Calculated properties

orthorhombic Cu₃PSe₄ in Pmn2₁, No. 31 | PBE | volume 21.1 Å3/atom; vs measured: volume = 20.45 Å³/atom (diffraction)
monoclinic MnRuBr₅ in C2/m, No. 12 | r2SCAN+U+rVV10 | enthalpy of formation -0.74 eV atom⁻¹